PBE gives CdCuSi (P63/mmc) a mean atomic volume of 17.3 A^3/atom. PBE gives L12 AuCu3 (Pm-3m) a mean atomic volume of 13.7 A^3/atom. In experiments on AuCu3 (Pm-3m), the volume is 13.08 Å³/atom (diffraction). EAM (force field) gives NiCu2Al (F-43m) a mean atomic volume of 13.0 A^3/atom. r2SCAN+U predicts that MnI$_2$ (manganese iodide) (Pnnm) has a mean atomic volume of 35.2 A^3/atom. r2SCAN+U gives K$_2$CoAlO$_4$ (potassium cobalt aluminum oxide) (C2) a mean atomic volume of 14.7 A^3/atom. r2SCAN gives NaTaN2 (P2/c) a mean atomic volume of 11.9 A^3/atom. PBE predicts that K$_2$Fe$_4$O$_7$ (potassium iron oxide) (P$\bar{3}$1m) has a mean atomic volume of 12.5 A^3/atom. r2SCAN predicts that Heusler HfNi$_2$Al has a mean atomic volume of 13.7 A^3/atom. r2SCAN+rVV10 gives PbBi2S4 (C2/m) a mean atomic volume of 26.3 A^3/atom. As measured, PbBi2S4 (Pnma) has a volume of 25.19 Å³/atom (diffraction). SevenNet-0 (machine-learned potential) predicts that intermetallic CuTaW$_2$ (P4mm) has a mean atomic volume of 15.5 A^3/atom. PET-OMat-S (machine-learned potential) predicts that SrGaSnH (strontium gallium tin hydride) (P3m1) has a mean atomic volume of 22.4 A^3/atom. When it is measured, the volume is 22.59 Å³/atom (diffraction). SCAN gives rocksalt NaCl (Fm$\bar{3}$m) (under an applied pressure of 8 GPa) a mean atomic volume of 18.0 A^3/atom. As measured, NaCl (Fm-3m) at ambient pressure has a volume of 22.19 Å³/atom (diffraction).